Calculated properties

amorphous 61.7SiO2·14.2Li2O·9.3Al2O3·14.8SrO / r2SCAN+rVV10 (remark: a learned potential made the glass; this method failed its lab check; its conductivities tend to be low) / 100 K thermal conductivity by the Allen-Feldman (AF) method: 0.430 W m-1 K-1 / 150 K thermal conductivity by the Allen-Feldman (AF) method: 0.604 W m-1 K-1 / 200 K thermal conductivity by the Allen-Feldman (AF) method: 0.728 W m-1 K-1 / 250 K thermal conductivity by the Allen-Feldman (AF) method: 0.817 W m-1 K-1 / 400 K thermal conductivity by the Allen-Feldman (AF) method: 0.969 W m-1 K-1 / 500 K thermal conductivity by the Allen-Feldman (AF) method: 1.02 W m-1 K-1
Pb2WO5 (space group C2/m), p-type transport / r2SCAN+SOC / maximum PF/τ at 300 K: 8.6 ×10¹⁰ W/(m K² s) / maximum PF/τ at 600 K: 13 ×10¹⁰ W/(m K² s) / maximum PF/τ at 900 K: 14 ×10¹⁰ W/(m K² s)
La2PtCu (space group Pmc21) / r²SCAN / electric field gradient (EFG) V_zz at copper nuclei: -3.97 ×10²¹ V/m² / EFG asymmetry parameter η at the Cu site: 0.83 / unsigned quadrupole coupling constant (QCC) of Cu: 21.1 MHz / frequency of the uppermost Cu NQR line: 11.7 MHz
Ta3V2N5 (space group P-6m2), v_{Ta}⁰ defect (site 1 of 2), 40-site supercell / PBEsol+DMFT / largest persistent d-electron local moment in the paramagnet: 0.029 μ_B / largest unscreened (instantaneous) d-shell local moment: 1.708 μ_B
ZrMn2B2 (space group I4/mmm), (100) slab, slab thickness = 10.1 Å / HSE06 / calculated energy band gap: 0.00 eV
SrGeN (space group P4/nmm) / vdW-DF3-opt1 / electronic density of states near the Fermi level (within about 0.4 eV): 0.196 states/eV per atom
Ca3GaP (space group Pnma) / r2SCAN+rVV10 / ε′(633 nm): 0.50 / dielectric loss factor ε″ at 633 nm wavelength: 12
Li3CuO2 (space group I-42d) / HSE06 / calculated energy band gap: 2.53 eV
GaN (gallium nitride), uniaxial strain ε = +1.2% along [1-100] / r²SCAN / lattice constant a: 3.214 Å / c: 5.183 Å / calculated density: 6.043 g/cm3 / average nearest-neighbour interatomic distance: 1.953 Å / shortest center-to-vertex distance in the N coordination polyhedron: 1.953 Å / largest N–ligand distance in the first coordination shell: 1.958 Å; vs experiment: unstrained GaN (wurtzite, P63mc): a = 3.189, c = 5.186 Å (quoted experimental value), density = 6.1 g/cm³ (300 K)
chalcopyrite CuInTe2 (110) on tetragonal CdSnAs2 (110) / HSE06 (remark: not checked against measurements) / ΔE_v (CuInTe2 relative to CdSnAs2): 0.18 eV / ΔE_c (CuInTe2 relative to CdSnAs2): 0.82 eV
RbCuTiS3 (space group P21/m) / r²SCAN / b-axis electron effective mass: 0.54 m0 / conduction-band effective mass along the bc-plane normal: 3.6 m0 / electron effective mass along the c axis: 7.8 m0
Pb4SnS4Se (space group R-3m), -1% biaxial strain in the (0001) plane / r²SCAN (remark: without LO-TO splitting) / highest-frequency Γ mode without LO–TO splitting: 235 1/cm
LiTl4Pa3Se8 (space group R-3m) / r2SCAN+rVV10 / 4p-projected electron count per Se site in the occupied bands: 4.4 / occupied Se 4p band centre relative to E_F: -3.47 eV
Na2AgAs (space group Cmcm) / r2SCAN+SOC (remark: The undoped crystal's own electrons and holes change the coefficient by 10 μV/K or more up to 10¹⁸ per cm³ at 900 K, and the second set's often at heavier doping and lower temperature too. Those values hang on the gap, and on giving electrons and holes the same relaxation time. r2SCAN usually makes a gap too narrow. HSE06 gives these bands a gap of 1.22 eV) / intrinsic S at 600 K: -354 μV/K / intrinsic S at 900 K: -282 μV/K
Fe5Pt2Ni (space group Pbam), V_{Fe}⁰ defect (site 3 of 3), 32-site supercell / HISS / electronic density of states near the Fermi level (within about 0.4 eV): 0.265 states/eV per atom / electron spin polarization in an energy window around E_F: -39.04 % / total spin magnetic moment of the cell: 65.82 μ_B / largest local magnetic moment (spin contribution): 3.421 μ_B
Mg3Nb2O8 (space group Cmce), O vacancy, site 8f at 0 0.24 0.23, in the growth that favours it most / r2SCAN with HSE06 band edges (remark: further charges may be stable) / formation energy at the VBM for charge state +2: -6.01 eV / formation energy at the VBM for charge state +1: -1.79 eV / formation energy at the VBM for charge state 0: 2.63 eV / formation energy at the VBM for charge state -1: 8.09 eV